compound & symmetry & case & lab value & theory & remark & result \\
\hline
CrHf14ZrO32 & P1 & - & - & DFT-HSE06 & - & calculated bandgap 2.75 eV \\
L12 Pt$_3$Sn & - & (001) in-plane biaxial strain of +1% & unstrained Pt3Sn (Pm-3m): volume 16.00 Å³/atom (diffraction) & MS0 & - & cell volume per atom 15.9 Å³/atom \\
Mg2Cd4S5Se & Pmm2 & - & - & DFT-PBEsol & - & lowest optical phonon frequency at Γ (imaginary shown as negative) 44.91 cm-1 \\
Ca3Mg4La & P4/mmm & (110) surface, 8.3 Å film & - & DFT-HSE06 & doubtful: it includes the strain energy of another functional's geometry & surface energy 0.65 J/m^2 \\